Simulation summary

When TlSbTeO6 (space group P312) (+1% biaxial strain in the (0001) plane) is calculated with MACE-MPA-0 (machine-learned potential), the average volume per atom is 17.5 Å^3/atom.

When Co$_5$Al$_6$ (space group P$\bar{3}$m1) is calculated with r2SCAN meta-GGA, the average volume per atom is 12.2 Å^3/atom.

When Rb2PbCoO4 (space group I-4) is calculated with r2SCAN+U, the average volume per atom is 18.3 Å^3/atom.

We ran LAK on ordered In$_{0.25}$Al$_{0.75}$P$_{0.5}$Sb$_{0.5}$ (space group P$\bar{4}$m2) and found that its average volume per atom is 26.9 Å^3/atom.

We ran r2SCAN+rVV10 on RbYMgTe$_3$ (space group P2$_1$/m) and found that its average volume per atom is 36.8 Å^3/atom.

When ordered GaTa$_{0.5}$Nb$_{0.5}$O$_4$ (space group Cmmm) is calculated with DFT (PBEsol), the average volume per atom is 10.9 Å^3/atom.

We ran r2SCAN meta-GGA on Ba$_5$Mg$_4$Ag (space group P4/mmm) and found that its average volume per atom is 40.3 Å^3/atom.

We ran r2SCAN meta-GGA on TiNb$_2$ (space group C2/m) and found that its average volume per atom is 17.7 Å^3/atom.

We ran HSE06 hybrid DFT on Ag$_6$As$_2$O$_6$SeS (space group R3) and found that its average volume per atom is 18.5 Å^3/atom.

When AlCr4O12 (space group R3c) is calculated with r2SCAN+U, the average volume per atom is 14.7 Å^3/atom.

When Al4P2AsSb (space group P3m1) is calculated with PET-OMat-S (machine-learned potential), the average volume per atom is 23.6 Å^3/atom.

We ran SevenNet-l3i5 (machine-learned potential) on ordered NaGaSe$_{0.5}$Te$_{1.5}$ (space group Fmm2) and found that its average volume per atom is 28.2 Å^3/atom.

When C$_{24}$H$_{36}$N$_2$O$_4$S$_2$ (space group P$\bar{1}$) is calculated with r2SCAN+rVV10, the average volume per atom is 8.7 Å^3/atom.

We ran HSE06+D3 on GeS2 (space group P21/c) and found that its average volume per atom is 23.2 Å^3/atom. As measured, GeS2 (I-42d) has a volume of 22.88 Å³/atom (diffraction).

We ran r2SCAN meta-GGA on ordered Hf$_{0.5}$Zr$_{0.5}$W$_2$MoC$_3$ (space group Pm) and found that its average volume per atom is 11.8 Å^3/atom.

We ran MACE-MPA-0 (machine-learned potential) on MnFe3N4 (space group Pmm2) and found that its average volume per atom is 9.4 Å^3/atom.

We ran r2SCAN meta-GGA on MgMn2Rh4Hg2H (space group I4/mmm) and found that its average volume per atom is 14.5 Å^3/atom.

When chalcopyrite ZnSiP2 (space group I-42d) is calculated with r2SCAN meta-GGA, the average volume per atom is 18.9 Å^3/atom.

When xenotime-type DyAsO$_4$ is calculated with r2SCAN meta-GGA, the average volume per atom is 13.1 Å^3/atom. In experiments on DyAsO4 (I41/amd), the volume is 13.10 Å³/atom (diffraction).

When CuAg$_6$Au$_5$ (space group Immm) is calculated with r2SCAN meta-GGA, the average volume per atom is 16.9 Å^3/atom.

We ran DFT-LDA on ordered Mg$_{1.75}$Zn$_{0.25}$Sn (space group P$\bar{4}$3m) and found that its average volume per atom is 24.2 Å^3/atom.

When Ba$_2$Ta$_2$O$_7$ (space group C2/m) is calculated with PET-OMAD-S (machine-learned potential), the average volume per atom is 19.6 Å^3/atom.

When Cr3SbO6 (space group R-3) is calculated with r2SCAN+U+rVV10, the average volume per atom is 12.1 Å^3/atom.

When Ti$_2$GaC (space group R3m) (uniaxial [1$\bar{1}$00] strain of -2%) is calculated with DFT (PBEsol), the average volume per atom is 13.2 Å^3/atom.

We ran r2SCAN meta-GGA on La$_3$Pd$_7$Ge$_4$ (space group Immm) and found that its average volume per atom is 19.2 Å^3/atom.

When ZnBe$_3$Te$_4$ (space group Cm) is calculated with r2SCAN meta-GGA, the average volume per atom is 24.1 Å^3/atom.

We ran r2SCAN meta-GGA on MgMnAu$_2$ (space group Fm$\bar{3}$m) and found that its average volume per atom is 16.9 Å^3/atom.

We ran PET-OMAD-S+D3(BJ) (machine-learned potential) on ordered In$_{0.4}$Ga$_{0.6}$As$_{0.4}$Sb$_{0.6}$ (space group R3m) (-0.8% equibiaxial strain in (0001)) and found that its average volume per atom is 27.2 Å^3/atom.

When YRuIrSi2 (space group I-4m2) is calculated with AM05, the average volume per atom is 16.1 Å^3/atom.

When GaAlB$_2$AsP$_3$ (space group Pm) is calculated with PET-OMat-S (machine-learned potential), the average volume per atom is 16.7 Å^3/atom.

When orthorhombic TbPd2Si (space group Pnma, #62) is calculated with r2SCAN meta-GGA, the average volume per atom is 17.6 Å^3/atom.

We ran SevenNet-0 (machine-learned potential) on PdGaO$_2$ (space group R$\bar{3}$m) and found that its average volume per atom is 11.7 Å^3/atom.